## brucite MgH2O2 [P-3m1], biaxially strained by +2% in the (0001) plane
PBE+D3(BJ) results
lattice constant a: 3.216 Å
lattice parameter c: 4.551 Å
density: 2.376 g/cc
mean nearest-neighbor separation: 1.197 Å
shortest H–neighbor distance in the first coordination shell: 0.966 Å
longest H–neighbour distance in the first coordination sphere: 0.966 Å
lab value: unstrained MgH2O2 (P-3m1): a = 3.14, c = 4.76 Å (four-circle X-ray diffraction); unstrained MgH2O2 (brucite, P-3m1): density 2.4 g/cm³ (synthetic)

## Au1 Ga2 [Fm-3m]
PET-MAD-S 1.6 (machine-learned potential) results
longitudinal sound speed in the polycrystalline material: 3.382 km/s
shear sound speed (polycrystalline): 1.383 km/s
Debye characteristic temperature from elastic data: 175.2 K
lab value: Debye temperature 192 K (calorimetric, specific heat at 1.4-4.2 K)

## Ge4SSeTe2 [Pm]
DFT (LDA) results
remark: doubtful
electron effective mass: 0.34 m₀

## B2 Li1 Ru2 [P4/mbm]
PBEsol with the coupling to phonons results
Sommerfeld constant γ: 7.92 mJ/(mol K²)

## cubic rubidium selenide
DFT-PBEsol results
electron effective mass: 0.31 m₀

## r-boron monosulfide [R-3m]
hybrid DFT (HSE06) results
calculated energy gap: 3.26 eV
lab value: band gap 3.1 eV (rhombohedral layered r-BS, powder, 300 K, UV-visible absorption spectroscopy)

## Ru2Sb [Fm-3m]
r2SCAN+rVV10 results
average volume per atom: 18.1 A^3/atom

## NaAgMoO4 [C2/c]
DFT (r2SCAN) results
density: 4.48 g/cc
cohesive energy per atom: 4.74 eV/atom

## KLiZnO2 [I-4m2]
r2SCAN+rVV10 results
net spin moment: 0.00 μB per atom

## Ga1 Ni1 V1 [F-43m]
DFT (r2SCAN) results
average volume per atom: 14.0 A^3/atom

## PtSnO2 [R-3m]
PET-OMat-S (machine-learned potential) results
average volume per atom: 15.1 A^3/atom

## EuHfZr2N4 [R3m]
DFT (r2SCAN) results
average volume per atom: 12.9 A^3/atom